[DFT (PBEsol)] orthorhombic LaAgPdAu (Pmmm), lattice parameters set to LaRhPdAu values: density of states within about 0.2 eV of the Fermi energy = 0.723 states/eV per atom, mean magnitude of the group velocity on the Fermi surface = 3.957 10⁵ m/s, free-carrier plasma energy averaged over all directions = 4.849 eV, product of resistivity and electron mean free path, averaged over directions = 11.45 10⁻¹⁶ Ω m²
[r²SCAN+D3(BJ)] Ca2Ta2O7 (C2/m): low-frequency dielectric constant = 9.2 [measured: Ca2Ta2O7 (monoclinic weberite polytype): static permittivity = 22.6 (ceramic, microwave frequency, corrected for porosity)]
[r²SCAN+rVV10] triclinic C20H22Ag2F12O4S4 (P-1): second-order elastic constant C44 = 7.8 GPa, second-order elastic constant C55 = 6.3 GPa, second-order elastic constant C66 = 5.3 GPa, second-order elastic constant C14 = -2.1 GPa, second-order elastic constant C15 = -0.3 GPa, second-order elastic constant C16 = -0.2 GPa
[HSE06 hybrid DFT] CaY2Se2S2 (P2/m), (111) surface, ending in S over CaY2Se2, from the bulk band edges: surface IP = 5.76 eV
[r2SCAN meta-GGA] tetragonal YPdAl6 (P4/mmm): ε″ (interband, 0.5 eV) = 42, ε″ (interband, 0.75 eV) = 40, ε″ (interband, 1 eV) = 37, ε″ (interband, 1.25 eV) = 33, ε″ (interband, 1.5 eV) = 32, ε″ (interband, 2 eV) = 27
[r2SCAN meta-GGA] tetragonal Ru2AgZn9 (P4/mmm): Ru–Zn nearest-neighbor distance = 2.61 Å, nearest-neighbour Zn–Zn distance = 2.62 Å, Ag–Zn nearest-neighbor distance = 2.68 Å
[r2SCAN meta-GGA] B2 ZnMn (Pm-3m), lattice parameters set to TaMn values: net magnetization = 1.86 μB/atom
[vdW-DF3-opt1] tetragonal In3Ga2Al2P7 (I-4m2): calculated electronic band gap = 1.14 eV
[r2SCAN meta-GGA] trigonal ordered Ba0.25Ca0.75Pd2 (P3m1): R(450 nm) = 51 %, R(550 nm) = 52 %, R(633 nm) = 51 %, R(650 nm) = 51 %
[r2SCAN meta-GGA] L12 Mg3In: superconducting pairing gap = 0.019 meV, λL = 30 nm, coherence length = 9300 nm, renormalized Sommerfeld coefficient γ0(1 + λep) = 4.9 mJ/(K² mol of formula units), spin-summed density of states at the Fermi energy = 0.38 per eV per atom, ωp = 7.8 eV
[r²SCAN+rVV10] tetragonal WO3 (001) grown on cubic SiGe (110): interfacial work of separation = 1.05 J/m², smallest cross-interface atomic separation = 1.63 Å, dipole-induced potential shift at the interface = 1.06 eV
[r2SCAN meta-GGA] BaMgAuGa2 (Imm2) (remark: metallic, and in good metals electrons carry most of the heat): electronic heat conductivity λe at 300 K by the Wiedemann–Franz–Lorenz law = 24 W/(m K), Pugh's ratio B/G = 1.93, longitudinal sound velocity = 3.63 km s⁻¹, transverse elastic wave velocity vt = 2.01 km s⁻¹, average sound velocity = 2.24 km s⁻¹, θ_Debye = 232 K, minimum phonon thermal conductivity = 0.52 W/(m K)
[r2SCAN meta-GGA] monoclinic K6Ti2O7 (P2_1/c): average volume per atom = 19.1 Å³/atom [measured: volume = 19.16 Å³/atom (diffraction)]
[r2SCAN meta-GGA] trigonal InHfSbO6 (P-31c): u_rms,∥c(O, 298 K) = 0.078 Å, √⟨u_⊥c²⟩ of O at 298 K = 0.073 Å
[r2SCAN meta-GGA] hexagonal Ca3Co(CN)3 (P6_3/m): C–N nearest-neighbor distance = 1.23 Å, Co–C nearest-neighbor distance = 1.73 Å, Ca–N nearest-neighbor distance = 2.37 Å
[r2SCAN meta-GGA] cubic BaOsGa3 (Pm-3m), Mössbauer hyperfine parameters of 189Os: Os IS (vs. 189Ir source) = -0.08 mm/s, osmium nuclear quadrupole coupling e²Qq = 0.00 mm/s
[r2SCAN meta-GGA] orthorhombic NaAuO2 (sodium aurate) (Cmcm), (100) surface, top layer NaAuO2, then NaAuO2, from the bulk band edges: surface IP = 5.35 eV
[DFT (PBEsol)] monoclinic RbK2Ag3C6 (C2/m): calculated electronic band gap = 2.35 eV
[r²SCAN+SOC] cubic Ba2ZnWO6 (barium zinc tungstate) (Fm-3m), under biaxial strain of +2.4% in the (110) plane: average volume per atom = 13.8 Å³/atom [measured: unstrained Ba2ZnWO6 (Fm-3m): volume = 13.37 Å³/atom (diffraction)]
[PET-OMAD-S (machine-learned potential)] tetragonal CaRhSiN (P4/nmm) (remark: without LO-TO splitting): ω_max(Γ) = 977 1/cm
[DFT (PBEsol)] monoclinic BaSrHfS4 (P2_1/m): me* = 0.61 m0
[r2SCAN meta-GGA] tetragonal CaNiRuB2 (I-4m2): energy of the highest-frequency phonon mode = 90 meV
[r2SCAN meta-GGA] orthorhombic ZrIrGa2 (Cmcm): formation energy from the elements = -0.77 eV per atom
[r²SCAN+rVV10] Pm-3m HoRh(110) on P-3m1 TiTe2(0001): interfacial work of separation = 1.71 J/m², smallest cross-interface atomic separation = 2.61 Å, contact potential difference Φ(HoRh) − Φ(TiTe2) = -1.23 eV